{"compound": "cubic rubidium selenide", "system": "-1.5% biaxial strain in the (001) plane", "method": "r2SCAN", "density ρ [g/cm^3]": 3.237, "⟨dNN⟩ [Å]": 3.466, "distance from rubidium to the closest atom in its first coordination shell [Å]": 3.466, "longest Rb bond length in the first coordination shell [Å]": 3.466, "ε⊥ (normal to the (001) plane) [%]": 1.213, "lab value": "unstrained Rb2Se (Fm-3m): density = 3.22 g/cm³"}
{"compound": "La2CuRhO6", "space_group": "R-3", "system": "double counting: following, kelvin: 600", "method": "PBEsol+DMFT at 600 K", "proportion of states on the magnetic ions at the poorer edge of the DMFT band gap, defined as 0 if the gap is absent or set by a broad band [%]": 0.0}
{"compound": "RbSr2Nb3O10", "space_group": "No. 123", "method": "a calculation of effective masses (r2SCAN on HSE06's structure, without spin-orbit coupling)", "average hole effective mass [m0]": 3.67, "electron density-of-states effective mass [m0]": 0.88, "smallest principal value of the conduction-band effective mass tensor [m0]": 0.30, "energy separation to the next conduction band at the CBM [eV]": 0.45, "hole DOS mass [m0]": 7.75, "minimum eigenvalue of the hole effective-mass tensor [m0]": 2.45}
{"compound": "Cs3AgO", "space_group": "No. 194", "method": "r2SCAN", "net magnetic moment μ [μB per atom]": 0.00}
{"compound": "ordered In0.25Sc0.25Al0.5N", "space_group": "No. 166", "method": "PET-MAD-S 1.6 (machine-learned potential)", "lowest q = 0 optical phonon frequency ν_opt (minus sign if imaginary) [1/cm]": 124.6}
{"compound": "Lu2NiSn6", "space_group": "No. 65", "method": "r2SCAN", "volume [Å3/atom]": 23.3, "lab value": "volume = 23.24 Å³/atom (diffraction)"}
{"compound": "TaMo3", "space_group": "No. 166", "system": "neutral Ta vacancy, 32-atom cell, Ta-rich", "method": "SevenNet-l3i5 (machine-learned potential)", "formation enthalpy [eV]": 3.06}
{"compound": "Th3N4 (thorium(IV) nitride)", "space_group": "No. 166", "method": "r2SCAN+rVV10", "net magnetic moment μ [μB per atom]": 0.00}
{"compound": "LaThTc4", "space_group": "P-3m1", "method": "PBE", "net magnetic moment μ [μB per atom]": 0.00}
{"compound": "PrAs (praseodymium arsenide)", "space_group": "No. 123", "method": "r2SCAN+rVV10", "density ρ [g/cm^3]": 7.26, "energy above the convex hull of competing phases [meV/atom]": 481, "total DOS at the Fermi energy [per eV per atom]": 0.28, "lab value": "PrAs (NaCl type, Fm-3m): density = 6.606 g/cm³"}
{"compound": "LaPtSb", "space_group": "No. 216", "method": "PBE", "density ρ [g/cm^3]": 9.36, "atomization energy per atom [eV/atom]": 5.31, "total DOS at the Fermi energy [per eV per atom]": 0.00}
{"compound": "α-beryllium sulfate", "system": "-2.4% biaxial strain in the (001) plane", "method": "GLLB-SC", "remark": "doubtful", "hole eff. mass (directional harmonic avg.) [m0]": 3.779}
{"compound": "TiSSe", "space_group": "No. 156", "system": "neutral Se vacancy, 27-atom cell", "method": "LDA", "N(E) within ~0.4 eV of EF [states/eV per atom]": 0.389}
{"compound": "TlCa2LuO5", "space_group": "No. 36", "method": "HSE06", "theoretical energy gap [eV]": 3.11}
{"compound": "PtAuSbTe3", "space_group": "No. 156", "method": "phonons alone in r2SCAN, at 300 K", "r2SCAN electron mean free path at 300 K [nm]": 6.3}
{"compound": "B2NP", "space_group": "No. 156", "system": "+0.75% biaxial strain in the (0001) plane", "method": "r2SCAN", "average electron effective mass [m0]": 0.41}